Within PBEsol+DMFT, Al substituting for Ni (site 1 of 3) in CoNi7 in P-6m2 (1 in 21) is found to have a long-time d-shell moment in the paramagnet (maximum over sites) of 1.220 μ_B and a max. d-shell μ_inst of 1.741 μ_B. Within DFT-r2SCAN, Cu7Al3 in C2/m is found to have a reflectance dip wavelength of 600 nm and a reflectivity at the dip wavelength of 52 %. Within DFT-HSE06, a neutral In interstitial in InAu6Mg in P-6m2 (24-atom cell) is found to have an electronic DOS in a window of about ±0.4 eV centered on the Fermi energy of 0.209 states/eV per atom. Within r2SCAN+U, UTlCl6 in C2/m is found to have a calculated smallest direct gap of 2.43 eV and a calculated band gap including spin-orbit coupling of 2.13 eV. AlZnPd2La in I-4m2 was studied in DFT-r2SCAN, where its lightness (L*) equals 81, its a* value equals 1, its CIELAB b* equals 12 and its metric chroma C*_ab equals 12. Within PET-MAD-S 1.6 (machine-learned potential), AgAlO2 in P63/mmc is found to have an atomic volume of 11.0 Å^3/atom. Experimentally, it has a volume of 11.09 Å³/atom (diffraction). nine-layer rhombohedral barium ruthenium trioxide was studied in r2SCAN+D3(BJ), where its electronic DOS in a window of about ±0.4 eV centered on the Fermi energy equals 0.584 states/eV per atom. B on Be's site next to B on Be's site in wurtzite BeO in P63mc was studied in DFT-HSE06 (remark: B_Be–B_Be(-6) has rearranged away from the named sites; some electrons of B_Be–B_Be(-6) may be the host's own; B_Be–B_Be(-6) may not be converged), where its M_tot (q = -6) equals 0 μ_B. Within DFT-r2SCAN, the (100) surface of LiZnPO4 in Pna21 (ending in LiZnO2 over O, from the bulk band edges) is found to have a surface electron affinity (EA) of 2.22 eV. Within DFT-PBEsol, AlAgTaTi in Pmmm (remark: doubtful: it relaxed to a cell whose proportions differ from the given one's by over 8%) is found to have a lowest zone-centre optic mode frequency (negative when imaginary) of 119.2 cm^-1. Within DFT-r2SCAN, GaRuY2C in P4/mmm is found to have a DOS at E_F of 0.54 per eV per atom. Within DFT-r2SCAN, Mo2TaB4 in Immm is found to have a N(E_F) with SOC of 0.33 per eV per atom. NbTaMg2N4 in P2/m was studied in DFT-r2SCAN, where its bare Drude plasma energy equals 5.19 eV, its unscreened plasma energy (minimum over polarisation directions) equals 2.67 eV, its position of the lowest plasmon resonance equals 2.03 eV, its width of the transparency window above the plasmon equals 0.30 eV, its solar absorptivity of the opaque material equals 50 % and its daylight transmittance of a 10 nm film equals 86 %. The (001) surface of AgAuCuSn in P21/m (10.4 Å film) was studied in DFT-HSE06 (remark: doubtful: it includes the strain energy of another functional's geometry), where its specific surface energy equals 0.59 J m-2. Within DFT-r2SCAN, the (0 0 1) surface plane of tetragonal Sn3Ru2 (outermost layer Ru, subsurface 2 Sn and, on the other side, outermost layer RuSn2, subsurface Ru) is found to have a mean surface energy γ of 1.68 J m-2 and a mean tensile surface stress τ (in-plane average) of 1.0 N/m. Nb2Mn4O9 in P-3c1 was studied in r2SCAN+U (remark: without LO-TO splitting), where its top zone-centre optical mode equals 757 cm^-1. In the lab, it shows a highest zone-centre phonon of 773 cm⁻¹ (polycrystal, 295 K, Raman).